Calculated properties

LaY$_{7}$O$_{12}$ (space group I2$_{1}$2$_{1}$2$_{1}$, no. 24) / r²SCAN / static dielectric constant κ: 13.5
Ba$_{2}$LaTaO$_{6}$ (space group R-3, no. 148) / r²SCAN / static dielectric constant κ: 45.0; vs expt.: Ba(La0.5Ta0.5)O3 (alloy): static permittivity = 27.1 (ceramic, at 8.7 GHz)
CdCN$_{2}$ (space group R-3m, no. 166) / r2SCAN+D3(BJ)-ATM / static dielectric constant κ: 10.8
AgInS$_{2}$ (space group Pna2$_{1}$, no. 33) / r²SCAN / static dielectric constant κ: 9.4
CsICl$_{6}$ (space group R-3m, no. 166) / r2SCAN+D3(BJ)-ATM / static dielectric constant κ: 8.0
B$_{2}$P$_{2}$O$_{7}$F$_{2}$ (space group P1, no. 1) / r²SCAN / static dielectric constant κ: 4.1
NaCsTe (space group F-43m, no. 216) / PBEsol / static dielectric constant κ: 9.7
Y$_{3}$Sc$_{2}$Al$_{3}$O$_{12}$ (space group Ia-3d, no. 230) / r²SCAN / static dielectric constant κ: 13.7
YAuO$_{2}$ (space group P6$_{3}$/mmc, no. 194), ε$_{biax}$ = +0.5% in the (0001) plane / PBEsol / static dielectric constant κ: 12.0
ordered CdTe$_{0.25}$Se$_{0.5}$S$_{0.25}$ (space group I-42m, no. 121) / r2SCAN and r2SCAN+rVV10 / static dielectric constant κ: 10.0
cubic Sc$_{2}$O$_{3}$ (space group Ia-3, no. 206) / RPBE / static dielectric constant κ: 19.6; vs expt.: static permittivity = 14
AgAlTe$_{2}$ (space group I-42d, no. 122), uniaxial strain ε = -0.8% along [110] / PBEsol (remark: doubtful) / static dielectric constant κ: 10.9
Rb2U3O8(TeO3)2 (space group P-1) / r²SCAN / static dielectric constant κ: 15.2
zinc-blende InP / B3LYP / static dielectric constant κ: 13.0; vs expt.: static permittivity = 12.6 (zincblende, 298 K)
BeFeF$_{4}$ (space group Cmcm, no. 63) / r2SCAN+rVV10, with HSE06's ε∞ / static dielectric constant κ: 5.3
ordered Mg$_{0.5}$Cd$_{0.5}$Se (space group Cm, no. 8) / r2SCAN and r2SCAN+rVV10 / static dielectric constant κ: 8.0